Calculated properties

Formula & Symmetry & Method & Result & measured \\
\hline
BiB4O6(OH)3 & #2 & r²SCAN+rVV10 shifted to the HSE06 gap & RI at 589 nm (vibration direction 41° from a) 1.69; n(589 nm) at 21° from c 1.73; 589 nm refractive index along an indicatrix axis inclined at 47° to b 1.80 & - \\
C12H10BiCl3N2 & P-1 & r²SCAN+rVV10 shifted to the HSE06 gap & n(589 nm) at 46° from c 1.78; 589 nm refractive index along an indicatrix axis inclined at 44° to b 2.06; RI at 589 nm (vibration direction 28° from a) 2.43 & - \\
YAgZrS4 & #74 & r²SCAN shifted to the HSE06 gap & refractive index n_a at 589 nm 2.98; refractive index at 589 nm for light polarized along b 2.97; refractive index at 589 nm for light polarized along c 3.00 & - \\
Tl3La2YS6 & #12 & r²SCAN+rVV10 shifted to the HSE06 gap & refractive index n_a at 589 nm 2.69; refractive index at 589 nm for light polarized along b 2.70; refractive index at 589 nm normal to the ab plane 2.73 & - \\
SnGeSe2 & Pmc21 & r²SCAN+rVV10 shifted to the HSE06 gap & refractive index n_a at 589 nm 5.50; refractive index at 589 nm for light polarized along b 4.70; refractive index at 589 nm for light polarized along c 5.72 & - \\
RbMnI2Cl & #123 & r²SCAN+U+rVV10 shifted to the HSE06 gap & refractive index at 589 nm (E ⊥ c) 2.07; refractive index at 589 nm for light polarized along c 1.93 & - \\
Ba2MgZrSe5 & #36 & r²SCAN+rVV10 shifted to the HSE06 gap & refractive index n_a at 589 nm 2.95; refractive index at 589 nm for light polarized along b 2.94; refractive index at 589 nm for light polarized along c 2.70 & - \\
Ba6P3Cl2 & #12 & r²SCAN+rVV10 shifted to the HSE06 gap & refractive index at 589 nm for light polarized along b 2.69; RI at 589 nm (vibration direction 9° from a) 2.88; refractive index (589 nm, nearly ⊥ ab plane) 2.87 & - \\
K3RuO4F & #140 & r²SCAN shifted to the HSE06 gap & refractive index at 589 nm (E ⊥ c) 1.83; refractive index at 589 nm for light polarized along c 1.90 & - \\
Cs2RuCl5F & #107 & r²SCAN+rVV10 shifted to the HSE06 gap & refractive index at 589 nm (E ⊥ c) 1.90; refractive index at 589 nm for light polarized along c 1.86 & - \\
Rb2RaTa2O7 & #139 & r²SCAN shifted to the HSE06 gap & refractive index at 589 nm (E ⊥ c) 2.02; refractive index at 589 nm for light polarized along c 2.05 & - \\
Tl2PbCeS4 & #10 & r²SCAN shifted to the HSE06 gap + spin-orbit coupling & n(589 nm) at 37° from c 3.21; refractive index at 589 nm for light polarized along b 3.29; RI at 589 nm (vibration direction 19° from a) 3.36 & - \\
MnCl2 & P-3m1 & r²SCAN+U+rVV10 shifted to the HSE06 gap & refractive index at 589 nm (E ⊥ c) 1.87; refractive index at 589 nm for light polarized along c 1.81 & MnCl2 (R-3m): refractive index 1.708 (powder, at 589 nm, in the basal plane, grain immersion in white light); MnCl2 (phase not stated): refractive index 1.622 (along c, white light) \\
LiAg3Np2S6 & #12 & r²SCAN shifted to the HSE06 gap & n(589 nm) at 15° from c 2.83; refractive index at 589 nm for light polarized along b 3.17; RI at 589 nm (vibration direction 25° from a) 3.43 & - \\
ScTaVO6 & #102 & r²SCAN+U shifted to the HSE06 gap & refractive index at 589 nm (E ⊥ c) 2.34; refractive index at 589 nm for light polarized along c 2.36 & - \\
Cs4FeSbCl12 & #123 & r²SCAN+U+rVV10 shifted to the HSE06 gap & refractive index at 589 nm (E ⊥ c) 1.96; refractive index at 589 nm for light polarized along c 1.98 & - \\